Calculated properties

fluorite calcium fluoride by TM → volume 13 Å3/atom [lab value: volume 13.58 Å³/atom (diffraction)]